1. amorphous gallium-germanium-arsenic-selenium (17 at.% Ga, 26 at.% Ge, 26 at.% As and 31 at.% Se): r2SCAN+rVV10 (remark: a learned potential made the glass) harmonic phonon specific heat at 100 K 0.221 J/(g K), harmonic phonon specific heat at 150 K 0.271 J/(g K), harmonic phonon specific heat at 200 K 0.295 J/(g K), harmonic phonon specific heat at 250 K 0.308 J/(g K), harmonic phonon specific heat at 300 K 0.316 J/(g K), harmonic phonon specific heat at 400 K 0.323 J/(g K)
2. AgZn3InTe5 (silver zinc indium telluride) (P1, No. 1): PBEsol crystallographic density D_x 5.884 g/cm^3, average nearest-neighbor distance 2.648 Å, unit cell dimension a 7.203 Å, lattice parameter b 7.571 Å, length of lattice vector c 11.57 Å, avg. NN distance at the Te site (4 neighbors) 2.688 Å
3. Y3FeSb (yttrium iron antimonide) (Pm-3m, No. 221): LDA formation energy from the elements -0.34 eV/atom
4. Zr4C2As (Cmcm): r2SCAN Drude plasma energy ħΩ_p 2.87 eV, Fermi-surface rms average of v_F 4.18 ×10⁵ m/s, electrical resistivity times electron MFP 26.4 ×10⁻¹⁶ Ω m², ω_p,min 2.18 eV, largest principal value of ω_p 3.52 eV, figure of merit ρλ along the optimal transport axis 18.5 ×10⁻¹⁶ Ω m²
5. Tl2SnCl6 (thallium tin chloride) (Fm-3m, No. 225), conduction-band electrons: r2SCAN+SOC Seebeck coefficient S at T = 900 K and doping concentration 1e+18 cm⁻³ -535 μV/K, Seebeck coefficient S at T = 900 K and doping concentration 1e+19 cm⁻³ -338 μV/K, Seebeck coefficient S at T = 900 K and doping concentration 1e+20 cm⁻³ -157 μV/K
6. intermetallic Hf2AlSn3 (Amm2, No. 38): r2SCAN position of the reflectivity dip 540 nm, dip reflectance 52 %
7. zinc-blende GaAs (F-43m, No. 216), magnesium–vacancy defect pair (Mg_Ga–V_As): HSE06 (remark: shallow levels aren't counted) maximum stable defect charge q 2 e, lowest charge at which the defect is stable -2 e
8. Ir(001)/V2C(110): r2SCAN+rVV10 (remark: this method failed its lab check) ideal work of separation 5.56 J/m^2, W_adh (upper limit 2 × metal surface energy) 5.56 J/m^2, wetting angle 56 deg
9. Rb3LiCr2O8 (rubidium lithium chromium oxide) (P-3m1, No. 164): r2SCAN energy above hull (E_hull) 24 meV per atom, cohesive energy 4.52 eV/atom, crystallographic density D_x 3.63 g/cm^3
10. Cu2(OH)3Cl (P21/m), at 300 K: r2SCAN+rVV10 median speed of heat-carrying phonons 2.6 km s⁻¹, median lifetime of the phonons responsible for heat conduction 7.3 ps
11. Zn2FeTeO6 (P1, No. 1): r2SCAN+U Neel temperature 7.9 K, T_MF 12 K, Θ_CW -11 K, spin wave (SW) bandwidth W_SW 1.8 meV, maximum magnon velocity v_max 1.0 km s⁻¹, lowest spin-wave speed c_min 0.30 km s⁻¹
12. sphalerite-type CdTe, +3.38% shear strain between [001] and [110]: r2SCAN (remark: doubtful) static ε_r 10.8 [measured: unstrained CdTe (zincblende, F-43m): static permittivity 10.2 (300 K)]
13. Zn3(AsO4)2 (P2_1/c, No. 14): r2SCAN strongest IR peak position 830 1/cm, absolute infrared intensity of the most intense band 1347 km/mol, IR intensity summed over all modes 6649 km/mol, highest LO frequency of the IR-active modes 914 1/cm
14. Ga2Al4PNAs4 (Cm), +4.5% shear strain between [001] and [010]: r2SCAN energy relative to the unstrained structure 7.229 meV per atom, τ 2.577 GPa
15. CuGaSeS (Cc): r2SCAN magnetic moment 0.00 μ_B/atom
16. CsCl-type RbBr, holes: r2SCAN+SOC max. power factor/τ (T = 300 K) 49 ×10¹⁰ W/(m K² s), max. power factor/τ (T = 600 K) 80 ×10¹⁰ W/(m K² s), max. power factor/τ (T = 900 K) 88 ×10¹⁰ W/(m K² s)
17. intermetallic Ti2ZnAl (P4/mmm, No. 123), neutral titanium on the zinc site, 32-atom cell: r2SCAN+D3(BJ)-ATM DOS near E_F (about ±0.4 eV) 0.906 states/eV per atom
18. CsVAs2O7 (C2, No. 5), +4.5% biaxial strain in the (010) plane: LAK theoretical E_g 1.32 eV
19. rock-salt CaO (Fm-3m, No. 225): AM05 atomic volume 13.6 Å³ per atom [measured: volume 13.94 Å³/atom (298 K, diffraction)]
20. TiPd2In (Fm-3m): HISS atomic volume 16.2 Å³ per atom
21. KLiPuBr6 (potassium lithium plutonium bromide) (P-31c, No. 163): r2SCAN+rVV10 formation energy from the elements -1.71 eV/atom
22. Ca2NiAs2 (calcium nickel arsenide) (C2/m, No. 12): r2SCAN real permittivity ε′ at 633 nm 5.4, imaginary part of the dielectric function at 633 nm 13
23. Mg2TaNbN4 (magnesium tantalum niobium nitride) (P2/m, No. 10): r2SCAN Ta 5d contribution to N(E_F) in states per eV per Ta atom 0.59, Nb 4d contribution to N(E_F) in states per eV per Nb atom 0.91, N 2p contribution to N(E_F) in states per eV per N atom 0.15
24. Fr2Ga3 (I4/mmm): r2SCAN shifted to the HSE06 gap real part of the refractive index at 589 nm with the electric field perpendicular to c 3.79, refractive index for 589 nm light polarised parallel to the c-axis 3.36